Simulation summary

an Er2IrRu(210) slab (space group P4/mmm) was studied in r²SCAN, where its surface energy equals 2.03 J m⁻². Within HSE06, NiPd2Pt7Sb2 (space group Cmmm) is found to have a computed band gap E_g of 0.00 eV. Br4CsLiSr (space group P21/m) was studied in r²SCAN+rVV10, where its nearest-neighbour Li–Br distance equals 2.44 angstrom, its nearest-neighbour Sr–Br distance equals 3.03 angstrom and its nearest-neighbour Cs–Br distance equals 3.46 angstrom. B7VY3 (space group Cmcm) was studied in r²SCAN, where its rigidity modulus equals 148 GPa, its Young's modulus equals 343 GPa, its Poisson's ratio σ equals 0.16, its density equals 5.06 g/cm³, its modulus of hydrostatic compression equals 166 GPa and its A_U equals 0.08. A Ho-on-La substitution in La2O6TiZn (space group P21/c) was studied in r²SCAN with HSE06 band edges (remark: 4f levels left out), where its (0/2+) thermodynamic transition level below the conduction band edge equals 4.31 eV. Ag2Al9Cu (space group P-3m1) was studied in EAM (force field), where its lowest zone-center optical phonon frequency (negative if imaginary) equals 74.22 cm^-1. amorphous La0.7Hf0.3O1.41N0.16/4H-SiC was studied in r²SCAN (remark: a learned potential made the glass), where its mass density of the insulator equals 6.841 g/cm³ and its ε_∞ of the gate dielectric equals 4.370. LaOS (space group Cmce) was studied in an optimally tuned hybrid (PBE-based, with a spin-orbit correction), where its computed E_g,dir − E_g,fund (OT hybrid functional) equals 0.59 eV. BiO3Sc (space group Pcca) was studied in r²SCAN, where its formation energy per atom equals -2.48 eV/atom. Within r²SCAN, Mo8V3 (space group C2/m) is found to have an ε_2^inter(0.5 eV) of 38, an ε_2^inter(0.75 eV) of 34, an ε_2^inter(1 eV) of 41, an ε_2^inter(1.25 eV) of 38, an ε_2^inter(1.5 eV) of 34 and an ε_2^inter(2 eV) of 27. Within SOGGA, CoMnO3 (space group R3) is found to have a formation energy per atom of -1.40 eV/atom. Within HSE06 + spin-orbit coupling, n-type carriers in FLuO3Se (space group P21/m) is found to have a S at carrier concentration 1e+18 cm⁻³ and T = 900 K of -711 μV/K, a S at carrier concentration 1e+19 cm⁻³ and T = 900 K of -513 μV/K, a S at carrier concentration 1e+20 cm⁻³ and T = 900 K of -317 μV/K and a S at carrier concentration 1e+21 cm⁻³ and T = 900 K of -139 μV/K. Within r²SCAN, B6Ca2Ni21 (space group Fm-3m) is found to have a formation energy per atom of -0.22 eV/atom. The Br vacancy in Bi4BrNbO8 (space group Pbcn) was studied in r²SCAN with HSE06 band edges (remark: By its imaginary polar vibration the perfect crystal would distort at 0 K, and these numbers are for the undistorted form), where its (0/1+) thermodynamic transition level above the valence band edge equals 2.79 eV and its (0/1+) thermodynamic transition level below the conduction band edge equals 0.00 eV. A chemically disordered alloy of BaSi0.25Ge0.75O3 (space group P212121) was studied in r²SCAN, where its mixing energy equals 2.2 meV per atom, its interaction parameter of mixing Ω_mix equals 0.059 eV per shared site, its density equals 4.87 g/cm³ and its departure of the cell volume from Vegard's law (positive if larger) equals 0.0 %. a CSc2(01-13) slab (space group P-3m1) (half a plane of Sc termination above half a plane of C, half a plane of Sc and Sc) was studied in r²SCAN, where its work function φ equals 3.31 eV. CsCl-type InRh (under biaxial strain of +3% in the (001) plane) was studied in SG4, where its electronic density of states near the Fermi level (within about 0.2 eV) equals 0.532 states/eV per atom, its ⟨v_F⟩ equals 4.187 10⁵ m/s, its strain energy E_s equals 11.44 meV per atom and its ⟨σ_∥⟩ (tension positive) equals 5.303 GPa. Within r²SCAN with HSE06 band edges, a C-on-As substitution in As4BeSn2Zn (space group I-4) (under the most favorable growth conditions for the defect) is found to have a formation energy at the VBM for charge state 0 of 2.93 eV and a formation energy at the VBM for charge state -1 of 2.96 eV. NTe3Y3 (space group P21/c) was studied in r²SCAN+rVV10, where its effective mass of holes in a direction inclined at 13° to [101] equals 0.24 m₀, its effective mass of holes in a direction inclined at 9° to [10−1] equals 0.79 m₀ and its hole effective mass along the b axis equals 1.1 m₀. C8H6Br4 (space group P-1) was studied in r²SCAN+rVV10, where its average volume per atom equals 14.3 Å3/atom. Measurements on it find a volume of 14.70 Å³/atom (100 K, diffraction). Te on Bi's site in LaBi3Te6 (space group P21/m) (site 2e at 0.96 0.25 0.7) was studied in r²SCAN+rVV10 with HSE06 band edges, where its emission FWHM at 300 K for hole capture in charge state 0 equals 0.26 eV. Within r²SCAN+rVV10, C16H18S2 (space group P-1) is found to have an energy above the convex hull of 117 meV per atom, a cohesive energy (E_coh) of 4.81 eV/atom and a density of 1.37 g/cm³. AlInS3 (space group Cmc21) (absolute temperature 300 K) was studied in r²SCAN+rVV10, where its median mean free path of heat carriers equals 89 nm, its median phonon group velocity (heat-carrying modes) equals 2.6 km/s and its median heat-carrier lifetime equals 30 ps. Within r²SCAN, LaMg3Al8 (space group P3m1) is found to have a computed band gap E_g of 0.00 eV.